La3Ni4Zn7 [C2/m] by r2SCAN => bare conduction-electron plasma energy Ep 3.29 eV, minimum unscreened ħω_p over polarizations 2.53 eV, position of the lowest plasmon resonance 12.79 eV, plasmonic figure of merit −ε′/ε″ at 633 nm 0.33, percentage of solar radiation absorbed by an opaque slab 36 %, T_vis of a 10 nm film 23 %
LaPt2GaSi [P4/nmm], (112)-oriented surface by r2SCAN => workfunction 3.84 eV
Sr2FeHfO6 [P4/mmm] by r2SCAN+U => atomic volume 12.8 Å³/atom
NiB [Cmcm] by HSEsol => mean density of states in a window of roughly ±0.2 eV centred on EF 0.187 states/eV per atom, average electron speed at the Fermi level 6.855 10⁵ m/s
Sr14Al8Ge3 [R-3], (01-12) surface, ending in Al over Sr, from the bulk band edges by HSE06 => surface ionisation energy 2.72 eV
Al2BiSbTe4 [P2/m], on the lattice of Al2BiAsTe4 by r2SCAN => mean density of states in a window of roughly ±0.2 eV centred on EF 0.419 states/eV per atom
La5NiGa2 [Pbam] by r2SCAN => Ga 4s electron count per atom (filled states) 1.2, mean energy of the filled gallium 4s states measured from the Fermi level -5.65 eV, Ga 4p electron count per atom (filled states) 2.2, mean energy of the filled gallium 4p states measured from the Fermi level -1.05 eV
Heusler Ni2HfAl [Fm-3m] by r2SCAN, for the best-conducting or the mean polarisation (remark: above a zero of ε1 at 1.76 eV that is too damped to count) => lowest plasmon energy ħω_p (highest-conductivity or averaged polarization) 16.45 eV
PbWO4I [C2/m] by r2SCAN+rVV10 => hole density-of-states effective mass 3.2 m0, Nv at 300 K 1.4e+20 cm⁻³, energy spacing of the two uppermost valence bands 0.12 eV
Sn4Se3Te5, sheet by r2SCAN => mean density of states in a window of roughly ±0.2 eV centred on EF 0.202 states/eV per atom
Pd3Sn on Ga2AsP (001) by r2SCAN => specific interface energy γi 0.56 J/m2
zinc monoarsenide [Pbca], (100)-oriented surface by r2SCAN => surface energy 0.56 J/m2
rocksalt magnesium telluride, +1.5% biaxial strain in the (111) plane by LAK => atomic volume 27.7 Å³/atom [experiment: unstrained MgTe (P63mc): volume 33.00 Å³/atom (diffraction)]
Sr2MnO3Cl [P4/nmm] by r2SCAN+U => volume dependence of the magnetic moment, ∂ln m/∂ln V 0.10, bulk modulus under hydrostatic loading 59.6 GPa
chalcostibite copper antimony disulphide by PET-OMat-S (machine-learned potential) => softest optical mode frequency at q = 0 (negative if unstable) 33.27 cm⁻¹
melt-quenched amorphous Y–O (40 at.% Y and 60 at.% O), H at an interstitial site, mean over sites, Fermi level at the valence band's top, against H2 molecules by r2SCAN (remark: the same calculation in HSE06 failed its lab check; a learned potential made the glass) => defect formation energy E_f in the +1 charge state -2.39 eV, defect formation energy E_f in the 0 charge state 1.51 eV, defect formation energy E_f in the -1 charge state 2.89 eV
CsRbCu2H4 [F-43m] by HSE06 => calculated direct band gap 3.563 eV, harmonic mean of the directional hole effective masses 0.892 m0
C10H2F4O2Te [P-1] by r2SCAN+rVV10 => electron effective mass 1.12 m0
Ti2Nb2Ir [I4/mmm] by r2SCAN => spectral width of the hyperbolic regime 0.00 eV, average imaginary part of the interband relative permittivity (800–2500 nm) 59
Pnma Pt2Ge3(100) on P63/mmc Zr(10-10) by r2SCAN+rVV10 => d_min (film–substrate) 2.58 Å
SrCu2O3 [Cmmm] by r2SCAN+U+rVV10 => density 5.58 g/cm3, energy relative to competing phases 13 meV per atom
Mg2AuGaSe4 [I-42m] by r2SCAN+rVV10 shifted to the HSE06 gap => refractive index perpendicular to the c axis at 589 nm 2.88, refractive index for 589 nm light polarised parallel to the c-axis 2.69
Sc3IrGe3 [Cmcm] by r2SCAN => interband imaginary permittivity ε″ at 3 eV 13, interband imaginary permittivity ε″ at 5 eV 12
ThSiS [I4/mmm], hole-type charge carriers by HSE06 with spin–orbit coupling => (PF/τ)_max (600 K) 120 ×10¹⁰ W/(m K² s)
RbTlSnBr4 [I4mm] by r2SCAN+rVV10 shifted to the HSE06 gap => calculated energy difference ΔE (absorption onset minus band gap) 0.01 eV, direct absorption edge (α = 10 μm⁻¹) 2.19 eV, α_dir(589 nm) 9.8 per μm, ideal PCE at 0.5 μm absorber thickness (direct transitions only) 31.8 %
TiRu3 [Pm-3m], (221) surface by r2SCAN => surface energy 2.47 J/m2
RbBrCl2 [R-3m] by HSE06 => softest optical mode frequency at q = 0 (negative if unstable) 44.04 cm⁻¹
C26H16 [P-1], at 2 GPa by r2SCAN+D3(BJ) => atomic volume 8.0 Å³/atom [experiment: C26H16 (P-1) at ambient pressure: volume 9.36 Å³/atom (123 K, diffraction)]
FeB [Cmcm] by r2SCAN => maximum phonon frequency 820 cm⁻¹, average phonon frequency 415 cm⁻¹, Debye temperature from the first moment of the phonon density of states 796 K, largest phonon band gap 130 cm⁻¹, energy of zero-point lattice vibrations 77.2 meV per atom, cv at 298 K 0.534 J/g·K
orthorhombic FeAl3Si2 (001)/cubic ScS (100) interface by r2SCAN+rVV10 => ideal work of separation 1.31 J/m2, d_min (film–substrate) 2.82 Å, contact potential across the interface 2.00 eV
CuBSe2 [Pna21], B vacancy, in the growth that favours it most by r2SCAN with HSE06 band edges => E_form at the VBM (q = 0) 2.00 eV, E_form at the VBM (q = -1) 2.16 eV, E_form at the VBM (q = -2) 2.68 eV, E_form at the VBM (q = -3) 3.64 eV
NbNi9Si2 [P4/mmm], Ag on the Ni site (site 1 of 4), 1 in 36 by MS-B86bl => mean density of states in a window of roughly ±0.4 eV centred on EF 0.598 states/eV per atom